Simulation summary

Mg2Ta2IBr7 (Cm), on the lattice of Mg2V2IBr7; DFT-r2SCAN; calculated band-gap energy 0.00 eV
AgCrP2S6 (P2/c), +2.4% uniaxial strain along [001], other dimensions held; r2SCAN+rVV10 (remark: not the ground state); largest atomic spin magnetic moment 3.051 μ_B; E_strained − E_unstrained 3.806 meV per atom; uniaxial normal stress (compression negative) 2.553 GPa
L12 CrPt3 (Pm-3m); DFT-r2SCAN; Cr spin magnetic moment m_s 3.14 μ_B; Pt spin magnetic moment m_s 0.05 μ_B [observed: ordered moment 2.88 μB (for Cr, polarized neutron diffraction), ordered moment 0.27 μB (Cu3Au type, for Pt, ordered state)]
Br4 I1 Tl3 (Pmmn); r2SCAN+rVV10; minimum iodine–bromine bond distance d_min 2.72 Å; minimum thallium–bromine bond distance d_min 3.02 Å
Bi2 Cu1 Pd9 (P4/mmm); DFT-r2SCAN; principal component of the electric field gradient at the copper site -0.48 ×10²¹ V/m²; copper electric field gradient (EFG) asymmetry parameter 0.00; Cu quadrupolar coupling magnitude 2.55 MHz; highest-frequency Cu NQR line 1.27 MHz; principal component of the electric field gradient at the bismuth site -1.14 ×10²¹ V/m²; bismuth electric field gradient (EFG) asymmetry parameter 0.00
Ag1 In3 La2 S8 (Imm2); DFT-HSE06; hole eff. mass (directional harmonic avg.) 1.144 m_e; enthalpy of mixing ΔH_mix from the F-43m end members La5AgS8 and In5AgS8 66.15 meV per atom
Ag2CdSiTeSe3 (Cm), Cd vacancy, in the growth that favours it most; r2SCAN+rVV10 with HSE06 band edges; formation energy with the Fermi level at midgap 0.59 eV
Co7 Rh1 (Fm-3m); DFT-PBEsol; atomic volume 11.0 Å³/atom
Y2(CN2)3 (C2/m); DFT-HSE06; calculated E_g^dir 3.77 eV; calculated fundamental gap including spin–orbit effects 3.56 eV
C12H8MnN4S2 (C2/c); r2SCAN+rVV10; effective mass of holes in the b direction 46 m_e
O7 W1 Y3 (110) surface (C222_1), outermost layer half a plane of O, subsurface 3 O, from the bulk band edges; r2SCAN+U; surface ionization potential 4.79 eV
α-ThSi2-type lanthanum digermanide (I4_1/amd); DFT-r2SCAN; real permittivity ε′ at 633 nm -3.4; Im(ε) at 633 nm 18
Sc2 Te1 (I4/mmm); PET-OMAD-S (machine-learned potential); atomic volume 21.9 Å³/atom
As2 P1 Zr3 (Immm); DFT-r2SCAN; mean Bader basin volume V_Bader of Zr 14.2 Å³; mean Bader basin volume V_Bader of As 26.1 Å³; mean Bader basin volume V_Bader of P 23.9 Å³
La3Cu4Zn7 (C2/m); DFT-r2SCAN; real permittivity ε′ at 633 nm -11; Im(ε) at 633 nm 20
CaWO4 (101)/ZnO (10-10) interface; r2SCAN+rVV10; work of interfacial separation 0.954 J m-2; shortest film–substrate distance 2.00 Å; interface dipole Δ -1.18 eV